Simulation summary

PdSrP (P63/mmc); r2SCAN+rVV10; heat of formation -1.1 eV/atom
HfLi8O6 (R-3); hybrid DFT (HSE06); calculated energy gap 7.1 eV
tetragonal tungsten disilicide (I4/mmm), Ga on the Si site, 1 in 18; DFT-PBE; cell parameter a 3.230 Å; lattice parameter c 7.908 Å; ⟨d_NN⟩ (dopant site, 10-fold coordination) 2.660 Å; relative change in volume per atom 0.695 %
ZrHfCN (P3m1); WC; calculated energy gap 0.0 eV
ZnBeS2 (P3m1), -3% biaxial strain in the (0001) plane; DFT-PBEsol; relative change in the (0001) interplanar spacing 1.470 %
Rh6CaP4 (P-6m2); DFT (r2SCAN); compression modulus 213 GPa
pyrite-type rhodium ditelluride; PET-OMAD-S (machine-learned potential); G_H 46.59 GPa; Young's modulus E in the Hill approximation 122.1 GPa; c11 174.7 GPa; c12 73.23 GPa; c44 44.02 GPa; Poisson's ratio (Hill) 0.310
SmRh2Ga7 (I4/mmm); DFT (r2SCAN); volumetric mass density 7.77 g/cc; decomposition energy (negative if stable) 85 meV atom⁻¹; DOS at the Fermi level 0.49 per eV per atom
GaInSe2 (P63mc), two-dimensional structure, 3 layers; DFT (LDA); energy of cleavage 0.2 J m⁻²
zinc silicon nitride (P3m1), +1% biaxial strain in the (0001) plane; mBJ; calculated energy gap 1.3 eV
AlRu4Si3 (Im-3m); PET-OMAD-S (machine-learned potential); V/N 12 A^3/atom
BaMn2Sn2 (I4/mmm); DFT (r2SCAN); volumetric mass density 6.05 g/cc; decomposition energy (negative if stable) -19 meV atom⁻¹; crystal binding energy relative to isolated atoms 3.44 eV/atom; DOS at the Fermi level 0.14 per eV per atom
potassium cyanate (Ima2); r2SCAN+rVV10; volumetric mass density 2.18 g/cc; crystal binding energy relative to isolated atoms 5.19 eV/atom
MgK2H4 (I4/mmm); r2SCAN+rVV10; heat of formation -0.4 eV/atom
calcium metatantalate (Aea2); DFT (r2SCAN); V/N 12 A^3/atom [lab value: CaTa2O6 (Pnma): volume 12.41 Å³/atom (diffraction)]
TlHgPd2 (Fm-3m); DFT-PBEsol; V/N 18 A^3/atom
PbCs2GeBr6 (P-3m1); r2SCAN+rVV10; heat of formation -1.3 eV/atom
ε-niobium nitride; DFT-PBEsol; minimum eigenvalue of the electron-phonon resistivity tensor ρ_e-ph at 300 K 16.73 μΩ·cm; ρ_max/ρ_min over crystal directions 1.06; phonon-limited electrical resistivity at 77 K from the Ziman formula 1.08 μΩ·cm; temperature coefficient of the phonon-limited resistivity at 300 K 0.49 % per K; τ_Drude(300 K) 38.1 fs; ħω_p (PBEsol) 2.74 eV [lab value: NbN (Fm-3m): plasma energy 8.89 eV (film, Drude-Lorentz fit to a published dielectric function)]
GeSb2Se4 (R-3m); r2SCAN+rVV10; volumetric mass density 5.85 g/cc; decomposition energy (negative if stable) 30 meV atom⁻¹; crystal binding energy relative to isolated atoms 3.17 eV/atom
KLaC2O6 (I-42d); DFT (r2SCAN); volumetric mass density 2.87 g/cc; decomposition energy (negative if stable) 75 meV atom⁻¹; crystal binding energy relative to isolated atoms 5.94 eV/atom
Cs2PdS2 (Immm); r2SCAN+rVV10; net magnetic moment μ 0.0 μB/atom
SiRuGe (P4/nmm); DFT-PBEsol; V/N 15 A^3/atom
AlCo2Mo (P4/mmm), on the lattice of NbCo2Al; DFT-PBE; density of states within about 0.2 eV of the Fermi energy 0.589 states/eV per atom; mean Fermi velocity ⟨v_F⟩ 3.347 10⁵ m/s
CdBiO2Br (I4mm); hybrid DFT (HSE06); calculated E_g^dir 2.92 eV
RuTiCN (P3m1); DFT-PBEsol; min. optical phonon freq. at Γ (imag. as negative) 87.62 cm⁻¹
RbK4Cl5 (Pmmm); r2SCAN+rVV10; net magnetic moment μ 0.0 μB/atom
TiN(001) slab with 1 extra Cl, 2 extra H and 1 missing N (model 599807); DFT (r2SCAN); energy difference ΔE with respect to the starting configuration -0.75 eV
HfBr4 (P2/c); HSEsol; calculated energy gap 4.4 eV
stannous fluoride (C2/c); rev-vdW-DF2; V/N 18 A^3/atom [lab value: SnF2 (P212121): volume 18.11 Å³/atom (diffraction)]
SnMnBr4 (P21212); r2SCAN+U+rVV10; V/N 30 A^3/atom
Re3VB2 (Fmm2); DFT (r2SCAN); compression modulus 369 GPa
BiPbK (P-6m2); DFT (r2SCAN); volumetric mass density 7.37 g/cc; crystal binding energy relative to isolated atoms 2.28 eV/atom; DOS at the Fermi level 0.25 per eV per atom